W4Al11 in P-1 by r2SCAN meta-GGA -> density of states at the Fermi energy including spin-orbit interaction 0.31 per eV per atom, cohesive energy per atom with spin-orbit coupling (SOC) 4.79 eV/atom
La5N4F(013) slab in Immm, top layer La, then N, La and N by r2SCAN meta-GGA -> vacuum work function 2.87 eV
BaNiS2 in P4/nmm by r2SCAN meta-GGA -> magnitude of CQ(Ni) 3.65 MHz, maximum nickel nuclear quadrupole resonance (NQR) frequency 2.01 MHz
alpha-ZnC2O4·2H2O by r²SCAN+rVV10 and r²SCAN -> phonon frequency ω of the mode with the highest Raman intensity 3446 cm^-1, percent area of the most intense Raman band 32, Raman efficiency (strongest line) 110 ×10⁻⁹ per cm per sr, combined scattering efficiency of all Raman-active modes 340 ×10⁻⁹ per cm per sr, mean ε∞ 2.59
Ca2MgRhO6 in R-3, -3.6% biaxial strain parallel to (0001) by OFR2 (remark: not the ground state) -> near-Fermi-level density of states (DOS, window half-width ≈ 0.2 eV) 0.699 states/eV per atom, highest spin moment of any atom 0.000 Bohr magnetons
MgMn6Sn6 in P6/mmm by r2SCAN meta-GGA (remark: metallic, and in good metals electrons carry most of the heat) -> bulk-to-shear modulus ratio 1.46, P-wave velocity VP 4.10 km/s, vt 2.46 km/s, mean acoustic wave velocity 2.72 km/s, Debye temperature 303 K, minimum phonon thermal conductivity 0.70 W/m·K; vs experiment: Debye temperature 313 K (single crystal, calorimetric, T^3 term of the heat capacity)
Cs3CaCd2F9 in P-3m1 by r2SCAN meta-GGA -> Cs 5p orbital occupancy per atom 5.9, DOS-weighted average of E − E_VBM over occupied Cs 5p states -4.87 eV, Cd 4d orbital occupancy per atom 9.9, DOS-weighted average of E − E_VBM over occupied Cd 4d states -4.85 eV, F 2p orbital occupancy per atom 5.8, DOS-weighted average of E − E_VBM over occupied F 2p states -1.34 eV
CaAu6Si2 in P4/mmm by r2SCAN meta-GGA -> plasma frequency ωp 5.39 eV, vF,rms 8.40 ×10⁵ m/s, product of electrical resistivity ρ and carrier mean free path λ 15.2 ×10⁻¹⁶ Ω m², min. plasma freq. 4.12 eV, ħω_p (max) 5.93 eV, ρλ product along the best axis 13.0 ×10⁻¹⁶ Ω m²
CdZn5S4Se2 in P3m1 by optB86b-vdW -> conduction-band effective mass 0.13 m_e
orthorhombic MoTe2, non-spin-polarized by r2SCAN meta-GGA -> mass density 7.04 g/cc, cohesive energy 3.68 eV/atom, total DOS at the Fermi energy 0.163 per eV per atom; vs experiment: MoTe2 (P63/mmc): density 7.7 g/cm³, cohesive energy 4.05 eV per atom (heats of formation)
Cr2MnNi9 in P4/mmm by r2SCAN meta-GGA -> computed Eg 0.00 eV
ordered zinc-blende SiGe, migration of the N interstitial, q=-1 by RPA+ on r²SCAN's orbitals (remark: r2SCAN's gap at that k-point is only 0.42 eV in one structure, and the RPA is unsure at small gaps) -> three-dimensional diffusion barrier 1.09 eV